Simulation summary

Calculations on Li4IrO4 (I4/m) with r2SCAN yield a largest atomic magnetic moment of 1.27 μ_B, a μ0M of 0.00 T and an energy gain of the FM state over the most stable alternative spin configuration of -9 meV per magnetic atom.
With PBE, we obtain for Ce2 Ir3 Lu1 Sb3 (I4̄m2) a net magnetic moment μ of 0.00 μ_B/atom.
With r2SCAN, we obtain for Co1 Fe5 P2 (C2) a formation energy per atom of -0.27 eV/atom.
With r2SCAN, we obtain for O8 Si3 W1 (C2) (remark: doubtful: a missing or small moment may come from starting with too little spin, or none) an orientationally averaged effective hole mass (harmonic average) of 6.914 m0.
Calculations on Al2 Ga1 N4 Sc1 (P4mm) with MACE-MPA-0+D3(BJ) (machine-learned potential) yield a second-order elastic constant C44 of 173.5 GPa, a ν (Hill average) of 0.239, an isotropic aggregate VP of 9.124 km/s, a polycrystalline transverse sound velocity of 5.342 km/s and a ΘD (elastic) of 831.5 K.
Calculations on antifluorite rubidium sulfide (+1.5% uniaxial strain along [001]) with PBE (remark: doubtful) yield an orientationally averaged effective hole mass (harmonic average) of 2.696 m0.
Calculations on GaInN2 (R3m) with PBEsol yield a lowest q = 0 optical phonon frequency ν_opt (minus sign if imaginary) of 102.9 cm^-1, a lattice thermal conductivity at 300 K, averaged over x, y and z of 72.04 W m⁻¹ K⁻¹, a κL perpendicular to c at 300 K of 77.90 W m⁻¹ K⁻¹, a c-axis κ_lat at 300 K of 60.32 W m⁻¹ K⁻¹ and an average κL at 300 K (isotopically pure) of 75.59 W m⁻¹ K⁻¹.
Calculations on As1 C1 Hf1 Ti1 (P4/mmm) with SevenNet-0 (machine-learned potential) yield a lowest q = 0 optical phonon frequency ν_opt (minus sign if imaginary) of -215.6 cm^-1.
With an optimally tuned hybrid (PBE-based), we obtain for Cl2 Pd1 S6 (P2₁/c) a SR exact-exchange weight from optimal tuning of 38.2 % and a Wannier function spread (tuning orbital) of 1.43 Å².
Calculations on β-brass (CuZn) (Pm-3m) (at 8 GPa) with PBEsol yield a density of states N(E) averaged over approximately EF ± 0.2 eV of 0.237 states/eV per atom, an avg. Fermi velocity vF of 13.61 10⁵ m/s, a ħω_p (directional average) of 9.917 eV and an orientationally averaged ρλ figure of merit of 6.853 10⁻¹⁶ Ω m².
In experiments on LiBr (Fm-3m) at ambient pressure, the optical gap is 7.2 eV (lowest absorption peak). Calculations on rocksalt lithium bromide (at 10 GPa) with GW (G0W0@PBE) yield a calculated bandgap of 7.66 eV.
With GW (G0W0@PBE), we obtain for Al1 Ba1 H1 Si1 (P3m1) (-2.4% uniaxial strain along [0001], other dimensions held) a calculated minimum vertical band gap of 1.614 eV.
Calculations on ThRh3 (Pm-3m) with PBEsol yield a net magnetic moment μ of 0.00 μ_B/atom.
With LDA, we obtain for Al2 Cu1 (P3̄m1) a bulk resistivity × MFP, basal plane of 8.764 10⁻¹⁶ Ω m² and a product of resistivity and electron mean free path along the c direction of 12.70 10⁻¹⁶ Ω m².
Calculations on Nb1 Pd1 Rb1 S3 (Cmcm) with r2SCAN yield a mass density of 4.82 g/cc, a cohesive energy per atom of 4.38 eV/atom and a D(EF) of 0.282 per eV per atom.
Calculations on rhombohedral samarium oxyfluoride (temperature: 300) with r2SCAN yield a LTC in the direction of easiest heat flow at 300 K from the phonon Boltzmann equation at the r2SCAN level of 8.60 W m⁻¹ K⁻¹, a mean κ_lat at 300 K with no phonon–isotope scattering (r2SCAN phonon BTE) of 7.70 W m⁻¹ K⁻¹, a four-phonon contribution to the total scattering rate of heat-carrying phonons at 300 K (BTE, r2SCAN) of 5 % and a phonon mean free path at 50% cumulative lattice thermal conductivity at 300 K (BTE, r2SCAN) of 27.2 nm.
Calculations on tetragonal LaC2 (I4/mmm) (+2.4% biaxial strain in the (001) plane) with r2SCAN yield an εzz (z normal to the (001) plane) of -0.332 %.
Calculations on rocksalt calcium selenide (+3% uniaxial strain along [001]) with PBEsol yield a volume per atom of 25.7 Å3/atom.
In the lab, Ag2S (P21/c) shows a volume of 18.95 Å³/atom (diffraction). With MACE-MPA-0 (machine-learned potential), we obtain for silver sulfide (Ag₂S) (Pn3̄m) a volume per atom of 27.2 Å3/atom.
Experiment gives Pd (Fm-3m) a plasma energy of 5.67 eV (from infrared Drude fit, optical). With LDA, we obtain for palladium (Pd) (Fm3̄m) a density of states N(E) averaged over approximately EF ± 0.2 eV of 2.041 states/eV per atom, an avg. Fermi velocity vF of 3.032 10⁵ m/s, a ħω_p (directional average) of 7.688 eV and an orientationally averaged ρλ figure of merit of 3.989 10⁻¹⁶ Ω m².
Calculations on Pt4Te3S (I-42m) with LDA yield a calculated bandgap of 0.00 eV.
Calculations on strontium monohydride (SrH) (P4/nmm) with r2SCAN yield a ρ(300 K) for 8 nm × 8 nm wire from r2SCAN of 20.3 μΩ·cm.
Calculations on antifluorite Li2Te (Fm-3m) (at 4.5 GPa) with PBEsol yield a bulk modulus of 44 GPa.
Calculations on Ta2Ag (P-3m1) with LDA yield a volume per atom of 17.0 Å3/atom.
Experimentally, HfNiSn (half-Heusler, F-43m) has a band gap of 0.22 eV (approximate, undoped). Calculations on hafnium nickel tin half-Heusler (+2.4% biaxial strain in the (001) plane) with TASK yield a calculated bandgap of 0.42 eV.
Calculations on Ge1 Na1 Zn1 (P4/nmm) with PBE (remark: doubtful) yield a density of states N(E) averaged over approximately EF ± 0.2 eV of 0.311 states/eV per atom.
Measurements on Pr1 Te2 Tl1 (R-3m) find a density of 6.76 g/cm³ (α-NaFeO2 type, X-ray density). With r²SCAN+rVV10, we obtain for Pr1 Te2 Tl1 (R3̄m) a mass density of 6.86 g/cc and an energy relative to the most stable decomposition products of -23 meV/atom.
With Boltzmann equation in PET-OMat (on a structure that the potential relaxed and DFT didn't), we obtain for SrNiCo2O6 (C2/m) (temperature: 300) a phonon MFP at 50% of cumulative κL at 300 K from the Boltzmann transport equation with an MLIP of 12.3 nm.
Calculations on ordered GeS₀.₅Te₀.₅ (R3m) with GLLB-SC (remark: doubtful) yield an orientationally averaged effective hole mass (harmonic average) of 0.231 m0.
With r²SCAN+rVV10, we obtain for Cs5 Fe2 O6 (C2/m) a net magnetic moment μ of 0.00 μ_B/atom.
With r2SCAN, we obtain for Mn1 Ni1 S2 (P3m1) a mass density of 4.21 g/cc, an energy relative to the most stable decomposition products of 119 meV/atom and a cohesive energy per atom of 4.13 eV/atom.
Calculations on ordered Ga₀.₅Al₀.₅ (P6₃/mmc) with isotropic Eliashberg theory in PBEsol yield a Tc (isotropic Migdal–Eliashberg) of 4.2 K.